DFT results

DFT (r2SCAN) run on alpha-Cu3V2O8 (space group P-1), neutral vanadium monovacancy (v_V), V-rich chemical potentials finished: formation energy E_f = 11.69 eV
DFT (r2SCAN) run on BaHgO2 (space group R-3m) finished: volume = 23.9 Å^3/atom [experiment: BaHgO2 (P6322): volume 20.59 Å³/atom (diffraction)]
a calculation of effective masses (r2SCAN on HSE06's structure, without spin-orbit coupling) run on AgZnGaTe3 (space group C2221) finished: electron effective mass in the lightest direction = 0.10 m_0, maximum directional electron effective mass = 0.11 m_0, DOS effective mass of electrons mde = 0.09 m_0, CB to CB+1 separation ΔE at the CBM k-point = 0.93 eV, closest approach in energy of the next band to the lowest conduction band in the vicinity of the CBM = 0.85 eV, energy of the lowest opposite-spin conduction state above the conduction band minimum = 0.00 eV
DFT (r2SCAN) run on parkerite-type Pd3Bi2Se2 (remark: metallic, and in good metals electrons carry most of the heat) finished: Pugh ratio (K/G) = 4.37, longitudinal speed of sound = 2.85 km s⁻¹, transverse elastic wave velocity vt = 1.19 km s⁻¹, average speed of sound = 1.35 km s⁻¹, θ_Debye = 143 K, amorphous limit of the lattice thermal conductivity = 0.37 W/(m K) [experiment: Debye temperature 150 K (polycrystal, calorimetric, relaxation calorimetry)]